Calculated properties

At the PET-OMat-S (machine-learned potential) level, fcc Li shows a mean atomic volume of 20.1 Å³/atom. In experiments on it, the volume is 21.35 Å³/atom (diffraction).
At the PET-OMAD-S (machine-learned potential) level, rock-salt LaS [Fm-3m] (-2% biaxial strain in the (001) plane) shows a mean atomic volume of 23.8 Å³/atom. As measured, unstrained LaS (Fm-3m) has a volume of 24.24 Å³/atom (diffraction).
According to r²SCAN, orthorhombic RbHClF [Pmc2_1] has a density of 2.74 g/cm^3.
At the r2SCAN+rVV10 level, monoclinic CaCo2O4 [Pm] shows a density of 4.97 g/cm^3, an energy above the lowest-energy combination of other phases of 88 meV per atom and an E_coh of 5.27 eV/atom.